Experimental results

compound, source, unit cell volume [Å³]
"AlH2PbO2F3 (P-1, Z = 2, diffraction)", measured, 198.6
"HoNi2Ge2 (CeAl2Ga2 type, I4/mmm, 10 atoms per cell)", measured, 157.8
"ThSi2 (hexagonal, P6/mmm, 3 atoms per cell)", measured, 61.13
"HgN4Cl2O6 (Pnma, 52 atoms per cell, diffraction)", measured, 966.1
"CeO2 (fluorite, Fm-3m, Z = 4, powder X-ray diffraction)", measured, 158.1
"PuIn3 (Cu3Au type, Pm-3m, 4 atoms per cell)", measured, 97.97
"ZnH8C6O4 (P-1, Z = 2, 120 K, diffraction)", measured, 360.5
"AgH4WS4N (I-4, Z = 2, powder diffraction)", measured, 371
"SmI3 (BiI3-type, R-3, hexagonal axes, Z = 6, 250 K, hexagonal setting, powder XRD)", measured, 1054
"K3CaV5O15 (Cmme, Z = 8, diffraction)", measured, 3177
"H13C6N3O4 (P-1, Z = 2, 100 K, diffraction)", measured, 428.4
"CsBa2Br5 (P21/c, 32 atoms per cell, diffraction)", measured, 1196